DFT results

r2SCAN meta-GGA predicts that DyPdGa2 (Cmcm) has an elastic constant (C44) of 63.0 GPa, an elastic constant (C55) of 81.9 GPa and an elastic constant (C66) of 42.2 GPa.

HSE06 hybrid DFT predicts that Li3AgCl4 (R3m) has a calculated band gap of 4.2 eV.

r²SCAN+rVV10 gives monoclinic C6H10Cl4N2Pt (No. 14) a mean Bader basin volume (N) of 17.2 Å³, a mean Bader basin volume (H) of 6.2 Å³, a mean Bader basin volume (Pt) of 13.6 Å³, a mean Bader basin volume (C) of 9.5 Å³ and a mean Bader basin volume (Cl) of 30.5 Å³.

As measured, SrAg5 (P6/mmm) has a volume of 21.47 Å³/atom (diffraction). mBEEF predicts that SrAg5 (F-43m) has a volume of 21 Å³/atom.

DD-RSH-CAM gives Te vacancy in CaTiTeO6 (P312) a transition level above valence band (+4/+3) of 0.68 eV, a transition level below conduction band (+4/+3) of 5.33 eV, a transition level above valence band (-1/-2) of 4.14 eV, a transition level below conduction band (-1/-2) of 1.87 eV, a transition level above valence band (-2/-4) of 4.90 eV and a transition level below conduction band (-2/-4) of 1.10 eV.

r²SCAN+rVV10 with HSE06 band edges gives Im-3m K(110) on F-43m SiC(110) (remark: this method failed a lab check: a barrier's change between two metals on one substrate) an electron barrier of 0.03 eV and a hole barrier of 2.19 eV.

HSE06 hybrid DFT gives Tl3Fe2PaO6 (P-3m1) a calculated band gap of 2.4 eV.

r²SCAN+D3 gives huebnerite manganese tungstate (remark: D3 may have made this false) an isotropic shear modulus of 59.3 GPa, an isotropic Young's modulus of 156 GPa, an isotropic Poisson's ratio of 0.319, an elastic constant C11 of 209 GPa, an elastic constant C12 of 99.6 GPa and an elastic constant C13 of 112 GPa.